Computed values

| Formula | Space group | System | Theory | Result | experiment |
|---|---|---|---|---|---|
| MgTaPt₂ | P4/mmm | - | PBEsol | lowest q = 0 optical phonon frequency ν_opt (minus sign if imaginary) 90.94 cm-1; mean linear thermal expansivity at 300 K 9.567 ×10⁻⁶ K⁻¹; thermodynamic Grüneisen parameter γ_th at 300 K 2.053; constant-pressure heat capacity (Cp) at 300 K 96.76 J/(mol K); S at 298.15 K 138.64 J/(mol K) | - |
| W₂IrRh | Cmmm | - | PBEsol | lowest q = 0 optical phonon frequency ν_opt (minus sign if imaginary) 82.87 cm-1; mean linear thermal expansivity at 300 K 6.037 ×10⁻⁶ K⁻¹; thermodynamic Grüneisen parameter γ_th at 300 K 2.285; constant-pressure heat capacity (Cp) at 300 K 97.72 J/(mol K); S at 298.15 K 137.16 J/(mol K) | - |
| Al2SiS | I-42d | - | PET-OMAD-S (machine-learned potential) | lowest q = 0 optical phonon frequency ν_opt (minus sign if imaginary) 113.4 cm-1; mean linear thermal expansivity at 300 K 3.832 ×10⁻⁶ K⁻¹; thermodynamic Grüneisen parameter γ_th at 300 K 0.462; constant-pressure heat capacity (Cp) at 300 K 85.24 J/(mol K); S at 298.15 K 96.64 J/(mol K) | - |
| ZrNiSi₂ | P4/nmm | - | r²SCAN | lowest q = 0 optical phonon frequency ν_opt (minus sign if imaginary) 147.8 cm-1; mean linear thermal expansivity at 300 K 8.983 ×10⁻⁶ K⁻¹; thermodynamic Grüneisen parameter γ_th at 300 K 1.538; constant-pressure heat capacity (Cp) at 300 K 91.24 J/(mol K); S at 298.15 K 100.40 J/(mol K) | - |
| Cu₂SiS₂Se | Imm2 | - | PBEsol | lowest q = 0 optical phonon frequency ν_opt (minus sign if imaginary) 67.32 cm-1; mean linear thermal expansivity at 300 K 8.392 ×10⁻⁶ K⁻¹; thermodynamic Grüneisen parameter γ_th at 300 K 1.077; constant-pressure heat capacity (Cp) at 300 K 134.10 J/(mol K); S at 298.15 K 179.82 J/(mol K) | - |
| SrNb₂O₆ | C2/m | - | PBEsol | lowest q = 0 optical phonon frequency ν_opt (minus sign if imaginary) 107.7 cm-1; mean high-frequency relative permittivity 4.173; mean linear thermal expansivity at 300 K 3.876 ×10⁻⁶ K⁻¹; thermodynamic Grüneisen parameter γ_th at 300 K 0.489; constant-pressure heat capacity (Cp) at 300 K 172.62 J/(mol K); S at 298.15 K 189.36 J/(mol K) | SrNb2O6 (P21/c): heat capacity = 170.2 J/(mol K) (298.15 K), standard entropy = 173.9 J/(mol K) (298.15 K, low-temperature heat capacity) |
| LaScO₃ | R3c | - | PBEsol | lowest q = 0 optical phonon frequency ν_opt (minus sign if imaginary) 86.65 cm-1; mean linear thermal expansivity at 300 K 0.557 ×10⁻⁶ K⁻¹; thermodynamic Grüneisen parameter γ_th at 300 K 0.084; constant-pressure heat capacity (Cp) at 300 K 101.65 J/(mol K); S at 298.15 K 112.10 J/(mol K) | - |
| InAlTe₃ | R3c | - | PBEsol | lowest q = 0 optical phonon frequency ν_opt (minus sign if imaginary) 46.92 cm-1; mean linear thermal expansivity at 300 K 11.80 ×10⁻⁶ K⁻¹; thermodynamic Grüneisen parameter γ_th at 300 K 1.323; constant-pressure heat capacity (Cp) at 300 K 122.15 J/(mol K); S at 298.15 K 214.05 J/(mol K) | - |
| calcite-type MgCO₃ | - | at 5 GPa | PET-OMAD-S (machine-learned potential) | lowest q = 0 optical phonon frequency ν_opt (minus sign if imaginary) 227.9 cm-1; mean linear thermal expansivity at 300 K 8.058 ×10⁻⁶ K⁻¹; thermodynamic Grüneisen parameter γ_th at 300 K 1.150; constant-pressure heat capacity (Cp) at 300 K 74.50 J/(mol K); S at 298.15 K 61.45 J/(mol K) | MgCO3 (R-3c) at ambient pressure: heat capacity = 75.5 J/(mol K) (298.15 K, evaluated table of thermochemical data), standard entropy = 65.7 J/(mol K) (298 K); MgCO3 (calcite, R-3c) at ambient pressure: linear thermal expansion coefficient = 11 10⁻⁶/K; MgCO3 (magnesite, R-3c) at ambient pressure: Grüneisen parameter = 1.4 (macroscopic thermodynamic value) |
| NbRuCuAl | F4̄3m | - | PBEsol | lowest q = 0 optical phonon frequency ν_opt (minus sign if imaginary) 125.9 cm-1; mean linear thermal expansivity at 300 K 9.284 ×10⁻⁶ K⁻¹; thermodynamic Grüneisen parameter γ_th at 300 K 2.038; constant-pressure heat capacity (Cp) at 300 K 96.56 J/(mol K); S at 298.15 K 131.40 J/(mol K) | - |
| Co₂GaAl | P4/mmm | - | PET-OMAD-S (machine-learned potential) | lowest q = 0 optical phonon frequency ν_opt (minus sign if imaginary) 192.0 cm-1; mean linear thermal expansivity at 300 K 10.77 ×10⁻⁶ K⁻¹; thermodynamic Grüneisen parameter γ_th at 300 K 1.792; constant-pressure heat capacity (Cp) at 300 K 90.92 J/(mol K); S at 298.15 K 99.28 J/(mol K) | - |
| ZrRu₂Ge | Fm3̄m | - | PBEsol | lowest q = 0 optical phonon frequency ν_opt (minus sign if imaginary) 176.8 cm-1; mean linear thermal expansivity at 300 K 7.376 ×10⁻⁶ K⁻¹; thermodynamic Grüneisen parameter γ_th at 300 K 1.959; constant-pressure heat capacity (Cp) at 300 K 94.60 J/(mol K); S at 298.15 K 119.72 J/(mol K) | - |